{"compound": "Hf2Zr2C3", "space_group": "P-1", "system": "(001) surface, 5.6 Å film", "method": "HSE06", "calculated energy band gap [eV]": 0.00}
{"compound": "La3Si6N11", "space_group": "P4bm", "method": "an estimate of Ce³⁺'s light (r²SCAN+U ΔSCF and a learned potential's force constants)", "estimated Stokes shift of the Ce³⁺ emission [eV]": 0.39, "estimated PL linewidth of each Ce(III) doublet component at room temperature [meV]": 265}
{"compound": "K3Bi(PO4)2", "space_group": "No. 11", "method": "r2SCAN", "volume [Å^3/atom]": 14.4}
{"compound": "NaCl-type cesium bromide", "method": "r²SCAN+rVV10", "n-type DOS effective mass [m_e]": 0.38, "effective DOS Nc (T = 300 K) [cm⁻³]": 5.9e+18, "splitting between the lowest and second-lowest conduction bands [eV]": 1.90, "mh [m_e]": 2.6, "valence band DOS mass [m_e]": 18, "effective density of states in the valence band at room temperature [cm⁻³]": 1.9e+21}
{"compound": "amorphous Al2SiO5", "system": "C at an interstitial site", "method": "HSE06", "remark": "this method missed its lab check; a learned potential made the glass; HSE06 spreads holes too much in silica", "site-to-site standard deviation of the vertical transition level (+2 → +1) relative to the valence band maximum [eV]": 0.34, "site-to-site standard deviation of the vertical transition level (+1 → +2) relative to the valence band maximum [eV]": 1.16, "site-to-site standard deviation of the vertical transition level (+1 → 0) relative to the valence band maximum [eV]": 1.35, "site-to-site standard deviation of the vertical transition level (0 → +1) relative to the valence band maximum [eV]": 0.60, "site-to-site standard deviation of the vertical transition level (-1 → 0) relative to the valence band maximum [eV]": 0.62, "site-to-site standard deviation of the vertical transition level (-2 → -1) relative to the valence band maximum [eV]": 0.57}
{"compound": "SrLaAgSe2S", "space_group": "No. 63", "system": "electron carriers", "method": "HSE06 + spin-orbit coupling", "thermoelectric power at room temperature and a carrier density of 1e+18 cm⁻³ [uV/K]": -452, "thermoelectric power at room temperature and a carrier density of 1e+19 cm⁻³ [uV/K]": -258, "thermoelectric power at room temperature and a carrier density of 1e+20 cm⁻³ [uV/K]": -101, "thermoelectric power at room temperature and a carrier density of 1e+21 cm⁻³ [uV/K]": -29}
{"compound": "C14H18N4O2S2Si", "space_group": "No. 5", "method": "r2SCAN", "r²SCAN bandgap excluding SOC [eV]": 2.74}
{"compound": "Be2PN3", "space_group": "No. 36", "method": "PBEsol", "volume [Å^3/atom]": 7.8}
{"compound": "black phosphorus (P)", "space_group": "No. 64", "method": "HSE06", "calculated smallest direct band-gap energy Eg,dir [eV]": 0.67, "observed": "band gap = 0.3 eV (orthorhombic layered black phosphorus, electrical measurements)"}
{"compound": "Sc3Fe7Al2", "space_group": "R-3m", "method": "r2SCAN", "resistivity × MFP, worst axis [×10⁻¹⁶ Ω m²]": 21.1, "degree of transport spin polarisation [%]": 55}
{"compound": "BeCdGe2P4", "space_group": "No. 82", "system": "Cd-site Pm", "method": "HSE06", "remark": "4f levels left out", "(+1/−1) thermodynamic transition level above the valence band edge [eV]": 1.35, "(+1/−1) thermodynamic transition level below the conduction band edge [eV]": 0.37}
{"compound": "Au3SiP7", "space_group": "No. 11", "method": "r2SCAN", "DOS at the Fermi level [per eV per atom]": 0.022}
{"compound": "VCrMn4Ge2C2", "space_group": "No. 38", "system": "double counting: fixed, bands: r2scan, kelvin: 600", "method": "r²SCAN+DMFT at 600 K with a fixed double counting, paramagnetic", "DMFT gap in the paramagnetic phase [eV]": 0.0, "DMFT persistent local moment [Bohr magnetons]": 1.74, "instantaneous local moment from dynamical mean-field theory [Bohr magnetons]": 2.53}
{"compound": "Mg2VF6", "space_group": "P42/mnm", "method": "r²SCAN+U", "elastic shear modulus [GPa]": 45.6, "Young modulus [GPa]": 120, "lateral contraction ratio ν": 0.31, "ρ [g/cc]": 3.46, "inverse volume compressibility [GPa]": 105, "universal anisotropy factor AU": 2.0}
{"compound": "Y3Mg3IrCu2", "space_group": "No. 189", "method": "r2SCAN", "reflectance trough wavelength [nm]": 470, "minimum reflectance of the dip [%]": 42}
{"compound": "C4H11NO2", "space_group": "P21/c", "method": "r²SCAN+rVV10", "n-type DOS effective mass [m_e]": 1.2, "effective DOS Nc (T = 300 K) [cm⁻³]": 3.2e+19, "splitting between the lowest and second-lowest conduction bands [eV]": 0.37, "mh [m_e]": 1.9, "valence band DOS mass [m_e]": 1.8, "effective density of states in the valence band at room temperature [cm⁻³]": 6.2e+19}